LaYRh$_2$Ga$_2$ (#164)
functional: r²SCAN
principal component of the electric field gradient at the rhodium site: 10.6 ×10²¹ V/m²
electric field gradient asymmetry η at the rhodium nucleus: 0.00
principal component of the electric field gradient at the gallium site: 14.2 ×10²¹ V/m²
electric field gradient asymmetry η at the gallium nucleus: 0.00
Ga NQCC (absolute value): 58.9 MHz
max. NQR freq. (Ga): 29.4 MHz

C$_4$H$_{14}$Ga$_2$N$_2$Se$_5$ (#15)
functional: r2SCAN+rVV10
volume: 13 Å³ per atom
experiment: volume 13.22 Å³/atom (293 K, diffraction)

MgCd$_2$Se$_3$ (#1), Cl at the Se position (site 1 of 6), sublattice concentration 1/12
functional: LDA
remark: doubtful: it includes the strain energy of another functional's geometry
substitution energy E$_{sub}$: 0.3 eV

Ba$_2$TiSe$_4$, (100)-oriented film, thickness t ≈ 7 Å (ordered-cell indices), S substitution at the outermost Se sites
functional: GGA-PBEsol
remark: doubtful: the smearing may have much effect on the result
VBM depth below vacuum: 4.1 eV

lanthanum zinc titanate (#148)
functional: HSE
volume: 12 Å³ per atom
experiment: La2ZnTiO6 (P21/c): volume 12.33 Å³/atom (diffraction)

Sr2TmSbO6 (P21/c), (001) surface, ending in O over 2 Sr and, on the other side, ending in 2 O over TmSb
functional: r²SCAN
average surface formation energy: 1.28 J/m2
E$_{SS}$ − E$_V$ (filled surface states): 0.64 eV
lowest empty surface level below the bottom of the conduction band: 1.46 eV
average of the principal surface stresses (mean of both faces, tension positive): 1.3 N/m

ZnAlON (Pmc21)
functional: HSE
calculated direct gap E$_g$^dir: 3.87 eV

W$_2$Ni$_{21}$B$_6$ (#225)
functional: r²SCAN
minimum Ni–B interatomic distance: 2.04 angstrom
NN Ni–Ni separation: 2.33 angstrom
minimum W–Ni interatomic distance: 2.40 angstrom